DFT results

Cd3K5Rb5O8 (space group Cm)
functional: r2SCAN
clamped-ion permittivity ε_∞ computed with the r2SCAN functional: 3.49

Ni4LiO5 (space group I4/m)
functional: r2SCAN
maximum local magnetic moment: 1.51 μB
magnetic polarization J: 0.00 T
absolute spin polarisation at the Fermi level: 0.0 %
energy of the lowest non-ferromagnetic order relative to the ferromagnetic state: -41 meV per magnetic atom

In3Sn4P3Se4 (space group P1)
functional: r2SCAN
formation energy: -0.36 eV per atom

Mg3Ni4O8 (space group R-3m), double counting: following, kelvin: 600
functional: PBEsol+DMFT at 600 K
magnetic-ion contribution to the states at the poorer edge of the DMFT gap (0 if there is no gap or a wide band sets it): 1 %

W5V5Ge2C8 (space group R3m)
functional: r2SCAN
theoretical E_gap: 0.00 eV

cristobalite-type boron arsenate
functional: r2SCAN
clamped-ion permittivity ε_∞ computed with the r2SCAN functional: 2.85

CrVB4 (space group R-3m)
functional: r2SCAN
formation energy: -0.55 eV per atom

SrLiP (space group P6_3/mmc)
functional: LAK
formation energy: -1.11 eV per atom

BeWO4 (beryllium tungstate) (space group F-43m)
functional: PBEsol
min. optical phonon freq. at Γ (imag. as negative): 30.48 1/cm

TaCo2 (space group Fd-3m), Pt substituting for Co, 1 in 16
functional: PBEsol
substitution energy: -0.18 eV

VSO3F (space group P2_1/c)
functional: r2SCAN
largest local spin magnetic moment μ_spin: 1.880 μB

fluorite-type Ga2Au
functional: PET-OMAD-S (machine-learned potential)
mean atomic volume: 18.7 Å³ per atom
experimental value: volume 18.57 Å³/atom (diffraction)